| Compound | Symmetry | Case | Theory | Remark | Result | observed |
|---|---|---|---|---|---|---|
| L21 Ru2VSi | - | external pressure of 7.5 GPa | PBEsol+DMFT | not the ground state | coefficient of the T-linear term in the electronic heat capacity 13.644 mJ/(mol K²) | - |
| MoTi2S4Se2 | Cm | - | PBEsol+DMFT | - | coefficient of the T-linear term in the electronic heat capacity 15.849 mJ/(mol K²) | - |
| LaNi6Cu6 | Immm | - | r²SCAN | - | hull distance 48 meV/atom; E_coh per atom 4.31 eV per atom; density of states at the Fermi level 0.58 per eV per atom; γ_band 17.7 mJ/(mol K²); density ρ 8.83 g/cm3 | - |
| Ba3PCl3 | Pm-3m | - | r2SCAN+rVV10, harmonic, at constant volume | - | lattice specific heat at 298 K in the harmonic approximation (r2SCAN) 169.4 J/(mol K) | - |
| AgPd5Se | P4/mmm | - | PBEsol+DMFT | - | coefficient of the T-linear term in the electronic heat capacity 7.917 mJ/(mol K²) | - |
| MgZrSb2 | P-3m1 | - | r2SCAN+rVV10 | - | hull distance 12 meV/atom; E_coh per atom 3.98 eV per atom; density of states at the Fermi level 0.32 per eV per atom; γ_band 3.00 mJ/(mol K²); density ρ 5.89 g/cm3; SOC-corrected formation energy -0.641 eV per atom | - |
| WTaSiP | Imm2 | - | a learned potential, harmonic, at constant volume, without any electrons' part, on a structure that the potential relaxed and DFT didn't | - | constant-volume heat capacity C_V at 298 K (MLIP, harmonic approximation) 85.6 J/(mol K) | - |
| InPd2Y2 | P4/mbm | - | r²SCAN | - | hull distance 0.0 meV/atom; E_coh per atom 4.69 eV per atom; density of states at the Fermi level 0.51 per eV per atom; γ_band 6.05 mJ/(mol K²); density ρ 7.63 g/cm3 | - |
| Al3Au2Y3 | P-62m | - | r²SCAN | - | hull distance 132 meV/atom; E_coh per atom 4.40 eV per atom; density of states at the Fermi level 0.56 per eV per atom; γ_band 10.48 mJ/(mol K²); density ρ 6.86 g/cm3; SOC-corrected formation energy -0.678 eV per atom | - |
| YRhPdSi2 | I-4m2 | - | r²SCAN | - | hull distance 36 meV/atom; E_coh per atom 5.65 eV per atom; density of states at the Fermi level 0.54 per eV per atom; γ_band 6.35 mJ/(mol K²); density ρ 7.12 g/cm3 | - |
| Co5Nb | Cmmm | - | PBEsol+DMFT | - | coefficient of the T-linear term in the electronic heat capacity 58.248 mJ/(mol K²) | - |
| VTeSe | C2/m | - | r2SCAN+rVV10 | - | hull distance 76 meV/atom; E_coh per atom 4.06 eV per atom; density of states at the Fermi level 0.39 per eV per atom; γ_band 2.76 mJ/(mol K²); density ρ 6.01 g/cm3; SOC-corrected formation energy -0.676 eV per atom | - |
| Au10In3 with 2/20 of the Au sublattice occupied by Fe and 2/6 of the In sublattice by Pb | - | - | r²SCAN | it fails the test of stability | volume change relative to the constituent elements -2.55 %; ΔH_f -0.0316 eV/atom; signed distance to the convex hull of competing phases (negative if stable) 0.070 eV/atom | - |
| Cu6Ga | R-3 | - | r²SCAN | - | hull distance 64 meV/atom; E_coh per atom 3.74 eV per atom; density of states at the Fermi level 0.31 per eV per atom; γ_band 5.11 mJ/(mol K²); density ρ 8.97 g/cm3 | - |
| Mg3PtAl3Ge2 | P-62m | - | r²SCAN | - | hull distance 6 meV/atom; E_coh per atom 3.76 eV per atom; density of states at the Fermi level 0.18 per eV per atom; γ_band 3.87 mJ/(mol K²); density ρ 5.21 g/cm3; SOC-corrected formation energy -0.499 eV per atom | - |
| Ag4La3Sr | P4/mmm | - | r²SCAN | - | hull distance 20 meV/atom; E_coh per atom 3.39 eV per atom; density of states at the Fermi level 0.77 per eV per atom; γ_band 14.56 mJ/(mol K²); density ρ 6.92 g/cm3 | - |
| TaMo2VS8 | P3m1 | - | PBEsol+DMFT | - | coefficient of the T-linear term in the electronic heat capacity 18.89 mJ/(mol K²) | - |
| CrZr2S4 | C2/m | - | r²SCAN | - | hull distance 8 meV/atom; E_coh per atom 5.39 eV per atom; density of states at the Fermi level 0.28 per eV per atom; γ_band 4.62 mJ/(mol K²); density ρ 4.45 g/cm3 | - |
| CoNi7 | Fm-3m | - | PBEsol+DMFT | - | coefficient of the T-linear term in the electronic heat capacity 179.20 mJ/(mol K²) | - |
| PbS | P6_3mc | - | r2SCAN+rVV10 | - | S_vib(50 K) 19.2 J/(mol K); S_vib(100 K) 41.6 J/(mol K); S_vib(200 K) 71.6 J/(mol K); S_vib(298 K) 90.6 J/(mol K); S_vib(600 K) 124.8 J/(mol K); S_vib(1000 K) 150.2 J/(mol K) | PbS (Fm-3m): standard entropy = 91.2 J/(mol K) (298.15 K, evaluated compilation) |
| HgAsO3 | P-31m | - | r²SCAN | - | constant-volume heat capacity at 50 K 24.0 J/(mol K); constant-volume heat capacity at 100 K 41.0 J/(mol K); constant-volume heat capacity at 200 K 71.5 J/(mol K); constant-volume heat capacity at 298 K 91.5 J/(mol K); constant-volume heat capacity at 600 K 114.0 J/(mol K); constant-volume heat capacity at 1000 K 120.5 J/(mol K) | - |
| Fe2Ho2O7 | Fd-3m | - | r2SCAN+U | - | hull distance 36 meV/atom; density of states at the Fermi level 0.17 per eV per atom; γ_band 4.4 mJ/(mol K²); density ρ 7.40 g/cm3; M_tot (excl. 4f) 8 μB per formula unit | - |
| Co2Cu2Ru3 | C2/m | - | PBEsol+DMFT | - | coefficient of the T-linear term in the electronic heat capacity 36.911 mJ/(mol K²) | - |
| Ga3RhY3Si2 | P-62m | - | PBEsol+DMFT | - | coefficient of the T-linear term in the electronic heat capacity 5.238 mJ/(mol K²) | - |
| Ba2NiSb2 | C2/m | - | r2SCAN+rVV10 | - | hull distance 89 meV/atom; E_coh per atom 3.89 eV per atom; density of states at the Fermi level 0.60 per eV per atom; γ_band 7.15 mJ/(mol K²); density ρ 5.95 g/cm3; SOC-corrected formation energy -0.905 eV per atom | - |
| Sc7Ni2Te2 | Imm2 | - | PBEsol+DMFT | - | coefficient of the T-linear term in the electronic heat capacity 25.74 mJ/(mol K²) | - |
| SrCu(OH)4·H2O | P2/c | - | r²SCAN | - | S_vib(50 K) 17 J/(mol K); S_vib(100 K) 57 J/(mol K); S_vib(200 K) 138 J/(mol K); S_vib(298 K) 205 J/(mol K); S_vib(600 K) 356 J/(mol K); S_vib(1000 K) 486 J/(mol K) | - |
| a-Ge38Sb6Te29Se27 | - | - | r2SCAN+rVV10 | a learned potential made the glass | vibrational contribution to the entropy at 300 K 5.26 k_B per atom; zero-point energy 23.1 meV/atom | - |
| Al4MnZnSe8 | C2 | - | r²SCAN | - | S_vib(50 K) 57 J/(mol K); S_vib(100 K) 162 J/(mol K); S_vib(200 K) 333 J/(mol K); S_vib(298 K) 455 J/(mol K); S_vib(600 K) 687 J/(mol K); S_vib(1000 K) 862 J/(mol K) | - |
| SnNb2B3 | Cmmm | - | r2SCAN, harmonic | - | band-edge frequency ratio f_upper/f_lower of the first phononic bandgap calculated with r2SCAN (1 if no gap exists) 1.67; E_ZPE (r2SCAN) 72.4 meV/atom; vib. entropy (298 K, r2SCAN) 114.6 J/(mol K) | - |
| half-Heusler NiYSb | - | - | r²SCAN | - | volume V at T = 300 K 21.37 Å³ per atom; density at 300 K 6.98 g/cm3; static bulk modulus 98 GPa; bulk modulus at 0 K 97 GPa; bulk modulus at 300 K 94 GPa; heat capacity C_p at 300 K 72.6 J/(mol K) | volume = 20.96 Å³/atom (diffraction) |
| CoCu2BaSe4 | Ama2 | - | r²SCAN | - | constant-volume heat capacity at 50 K 82.4 J/(mol K); constant-volume heat capacity at 100 K 144.0 J/(mol K); constant-volume heat capacity at 200 K 181.6 J/(mol K); constant-volume heat capacity at 298 K 191.2 J/(mol K); constant-volume heat capacity at 600 K 197.6 J/(mol K); constant-volume heat capacity at 1000 K 198.4 J/(mol K) | - |